First-principles data

[r2SCAN+rVV10] Ba₂ZnAsN (space group P2₁/m, no. 11): bulk modulus K = 49 GPa
[r2SCAN+rVV10] In₃SnSe₄ (space group I4/mmm, no. 139): bulk modulus K = 59 GPa
[rigid-ion Morse (force field)] SrCaSn₄O₁₀ (space group P1, no. 1): bulk modulus K = 137 GPa
[r2SCAN+rVV10] Pd5InSe (space group P4/mmm): bulk modulus K = 154 GPa
[r2SCAN+U] pyrophanite (MnTiO₃) (space group R-3, no. 148): bulk modulus K = 176 GPa; vs expt.: bulk modulus = 170 GPa
[r²SCAN] GdNbO₄ (space group P2/c, no. 13): bulk modulus K = 160 GPa; vs expt.: GdNbO4 (C2/c): bulk modulus = 164 GPa (powder, high-pressure X-ray diffraction)
[r²SCAN] Mg₂RhP (space group Amm2, no. 38): bulk modulus K = 84 GPa
[GGA-PBEsol] Ti3VB4 (space group Pm): bulk modulus K = 233 GPa
[r²SCAN] Ra3GaN3 (space group P63/m): bulk modulus K = 32 GPa
[r²SCAN] MnCuAu2 (space group P4/mmm): bulk modulus K = 138 GPa
[PET-OMat-S (machine-learned potential)] In₂Al₂AsSb₃ (space group Pmm2, no. 25): bulk modulus K = 45 GPa
[r²SCAN] Sn₅SbTe₄ (space group I4/mmm, no. 139): bulk modulus K = 44 GPa
[r²SCAN] VMn₃Ga₂C₂ (space group P3m1, no. 156): bulk modulus K = 162 GPa
[r2SCAN+rVV10] KHgAs (space group P63/mmc): bulk modulus K = 32 GPa
[r²SCAN] Ca₆IrAg₅ (space group Cmmm, no. 65): bulk modulus K = 45 GPa
[r2SCAN+rVV10] La8SiBi5 (space group I-4): bulk modulus K = 49 GPa
[MACE-MPA-0 (machine-learned potential)] Cs₄Pd₂TeSe₃ (space group Pm, no. 6): bulk modulus K = 24 GPa
[r²SCAN] NaHo4S5 (space group Immm): bulk modulus K = 88 GPa
[r2SCAN+rVV10] Sr₇Bi₃O₂ (space group I4/mmm, no. 139): bulk modulus K = 41 GPa
[HSE06] ScPt2Ga (space group P63/mmc): bulk modulus K = 162 GPa
[r²SCAN] Ga₈GeSi₇O₂₈ (space group P1, no. 1): bulk modulus K = 128 GPa
[MACE-MPA-0 (machine-learned potential)] AgCuIn₂Se₄ (space group I-42m, no. 121): bulk modulus K = 46 GPa
[r2SCAN+U] Sr₃Fe₂GaO₉ (space group P-3m1, no. 164): bulk modulus K = 153 GPa
[r2SCAN+rVV10] C12H8CdN8 (space group C2/c): bulk modulus K = 17 GPa
[r²SCAN] Gd8RhTa7O32 (space group P1): bulk modulus K = 134 GPa
[r²SCAN] LaPd2Ga (space group Pnma): bulk modulus K = 100 GPa
[r²SCAN] CoAl₂Si₂ (space group C2/m, no. 12): bulk modulus K = 135 GPa
[r²SCAN] In2Al2PSb3 (space group Cmm2): bulk modulus K = 55 GPa
[r²SCAN] ordered Hf₀.₂₅Ti₀.₇₅ (space group P6₃/mmc, no. 194): bulk modulus K = 114 GPa
[GGA-PBEsol] PbCrF₆ (space group Fm-3m, no. 225): bulk modulus K = 56 GPa
[r2SCAN+rVV10] As₈Se₉ (space group R-3m, no. 166): bulk modulus K = 40 GPa
[r²SCAN] Ti₄AlAsN₂ (space group P-6m2, no. 187): bulk modulus K = 172 GPa